DFT results

## monoclinic As2 Ga6 N3 Sb1 (space group Cm, #8)
PET-MAD-S 1.6 (machine-learned potential) results
mean atomic volume: 17.2 Å³/atom

## orthorhombic Rh2 Sc1 Si2 (space group Fmmm, #69)
BEEF-vdW results
mean atomic volume: 15.7 Å³/atom

## tetragonal Fe3 Si2 W1 (space group P4/mmm, #123), +1.5% uniaxial strain along [100]
PBEsol results
mean atomic volume: 11.1 Å³/atom

## CsNaHgSe (space group P4/nmm)
r2SCAN+rVV10 results
mean atomic volume: 33.6 Å³/atom

## beta-Sn (space group I41/amd), +2% biaxial strain in the (110) plane
LDA results
mean atomic volume: 27.4 Å³/atom
measured: unstrained Sn (I41/amd): volume 27.05 Å³/atom (diffraction)

## triclinic Fe4 Ir1 Ni7 (space group P-1, #2)
r2SCAN results
mean atomic volume: 11.4 Å³/atom

## orthorhombic Bi3 Rh1 (space group Pnma, #62)
r2SCAN+rVV10 results
mean atomic volume: 26.9 Å³/atom

## trigonal zinc silicon nitride (ZnSiN2) (space group P3m1, #156), at 9 GPa
r2SCAN results
mean atomic volume: 10.0 Å³/atom

## SnNb5Se8 (space group C2/m)
r2SCAN results
mean atomic volume: 21.0 Å³/atom

## monoclinic Gd1 Ir1 O6 Sr2 (space group C2/m, #12)
r2SCAN results
mean atomic volume: 14.0 Å³/atom

## tetragonal K1 Te2 Tl1 (space group I4/mcm, #140)
r2SCAN results
mean atomic volume: 35.7 Å³/atom

## orthorhombic Fe1 Sc1 Zn1 (space group Imma, #74)
r2SCAN results
mean atomic volume: 15.7 Å³/atom

## tetragonal Cd2 Hg1 Mg1 S4 (space group I-42m, #121)
LDA results
mean atomic volume: 23.7 Å³/atom

## rhombohedral titanium disulfide (TiS2) (space group R-3m, #166)
optB86b-vdW results
mean atomic volume: 20.6 Å³/atom
measured: TiS2 (C2/m): volume 39.12 Å³/atom (diffraction)

## h-MgO (space group P63/mmc), at 2 GPa
PET-OMat-S (machine-learned potential) results
mean atomic volume: 11.2 Å³/atom
measured: MgO (Fm-3m) at ambient pressure: volume 9.33 Å³/atom (298 K, diffraction)

## orthorhombic O1 Se2 Y2 (space group Pnma, #62)
r2SCAN results
mean atomic volume: 22.0 Å³/atom